First-principles data

When Pd3Au3Zn2Al4 (space group P4/mmm) (pH: 7) is calculated with a Pourbaix diagram (r²SCAN, with tabulated energies of ions and oxides), the driving force to decompose in water at pH 7 and −0.8 V is 0.430 eV per atom and the share of its atoms other than O and H that dissolve or leave as gas at pH 7 and −0.8 V is 0.00 %.